Calculated properties

GGA-PBEsol predicts that VN (P-62m) (on the lattice of TaN) has a basal-plane ρ_e-ph at 300 K of 41.89 micro-ohm cm, a ρ_ph(300 K) along c of 68.46 micro-ohm cm, an e-ph coupling constant of 0.307 and an electron mean free path at 300 K of 4.980 nm. Experiment gives unstrained VN (Fm-3m) a resistivity of 85 μΩ cm (295 K, handbook value) and an electron–phonon coupling constant of 0.54 (by McMillan's formula, Coulomb parameter 0.11). Experiment gives unstrained VN (cubic (A1), Fm-3m) a resistivity of 86 μΩ cm.